DFT results

When ordered Hf$_{0.5}$Zr$_{0.5}$C [R-3m] is calculated with GGA-PBEsol (remark: without LO-TO splitting), the highest zone-center phonon is 680 cm-1. As measured, Mg (P63/mmc) has a highest zone-centre phonon of 7.23 THz, or 241 cm⁻¹ (hcp, 290 K, Γ3+ mode, from force-constant fit to measured phonon data). We ran r²SCAN on hcp Mg (remark: without LO-TO splitting) and found that its highest zone-center phonon is 264 cm-1. We ran GGA-PBEsol on ordered Ga$_{0.5}$Al$_{0.5}$Sb [P-4m2] (+0.75% biaxial strain parallel to (001)) (remark: without LO-TO splitting) and found that its highest zone-center phonon is 321 cm-1. When KAs$_{4}$O$_{6}$I [P6/mmm] is calculated with r2SCAN+rVV10 (remark: without LO-TO splitting), the highest zone-center phonon is 792 cm-1. When Ir$_{2}$CuAl [P3m1] is calculated with r²SCAN (remark: without LO-TO splitting), the highest zone-center phonon is 346 cm-1. We ran GGA-PBEsol on antifluorite Li$_{2}$Te (+1.2% strain applied along the [111] axis) (remark: without LO-TO splitting) and found that its highest zone-center phonon is 305 cm-1. We ran GGA-PBE on LiCd$_{2}$P$_{2}$ [I4/mmm] (remark: without LO-TO splitting) and found that its highest zone-center phonon is 226 cm-1. When K2SnF6 [Fm-3m] is calculated with GGA-PBEsol (remark: without LO-TO splitting), the highest zone-center phonon is 552 cm-1. When K$_{2}$UZrO$_{6}$ [Fm-3m] is calculated with GGA-PBEsol (remark: without LO-TO splitting), the highest zone-center phonon is 828 cm-1. We ran GGA-PBEsol on TiNb$_{3}$ [P4/mmm] (remark: without LO-TO splitting) and found that its highest zone-center phonon is 236 cm-1. We ran r2SCAN+rVV10 on P$_{3}$NSe$_{3}$ [R3] (remark: without LO-TO splitting) and found that its highest zone-center phonon is 778 cm-1. As measured, GeO2 (rutile, P42/mnm) has a highest zone-centre phonon of 870 cm⁻¹ (single crystal, B2g, Raman). When GeO2 [I-42d] is calculated with r²SCAN (remark: without LO-TO splitting), the highest zone-center phonon is 937 cm-1. We ran GGA-PBEsol on fluorite-type PtSn$_{2}$ (remark: without LO-TO splitting) and found that its highest zone-center phonon is 144 cm-1. When PtRuAgAl [F-43m] is calculated with PET-OMat-S (machine-learned potential) (remark: without LO-TO splitting), the highest zone-center phonon is 240 cm-1. When PbHfS$_{3}$ [R3c] is calculated with r2SCAN+rVV10 (remark: without LO-TO splitting), the highest zone-center phonon is 425 cm-1. When TiTaO$_{4}$ [I-4m2] is calculated with MACE-MPA-0 (machine-learned potential) (remark: without LO-TO splitting), the highest zone-center phonon is 484 cm-1. We ran GGA-PBEsol on Ac$_{2}$MgHfO$_{6}$ [P2$_{1}$/c] (remark: without LO-TO splitting) and found that its highest zone-center phonon is 766 cm-1. When KSrTaO$_{4}$ [P4/nmm] is calculated with r²SCAN (remark: without LO-TO splitting), the highest zone-center phonon is 800 cm-1. When BaRe$_{2}$O$_{8}$ [I4/m] is calculated with r²SCAN (remark: without LO-TO splitting), the highest zone-center phonon is 1020 cm-1. When IrRhAl2 [P4/mmm] is calculated with GGA-PBE (remark: without LO-TO splitting), the highest zone-center phonon is 331 cm-1. When antiperovskite Ti3InC [Pm-3m] is calculated with GGA-PBEsol (remark: without LO-TO splitting), the highest zone-center phonon is 662 cm-1. In experiments on SiC (3C (zinc blende), F-43m) at ambient pressure, the highest zone-centre phonon is 797.5 cm⁻¹ (292 K, FTIR reflectance). When 3C-SiC [F-43m] (at 2 GPa) is calculated with GGA-PBE (remark: without LO-TO splitting), the highest zone-center phonon is 783 cm-1. When marcasite-type RuAs2 [Pnnm] (-1% biaxial strain in the (001) plane) is calculated with PET-MAD-S 1.6 (machine-learned potential) (remark: without LO-TO splitting), the highest zone-center phonon is 318 cm-1. We ran GGA-PBEsol on half-Heusler ScPdSb (6 GPa) (remark: without LO-TO splitting) and found that its highest zone-center phonon is 240 cm-1.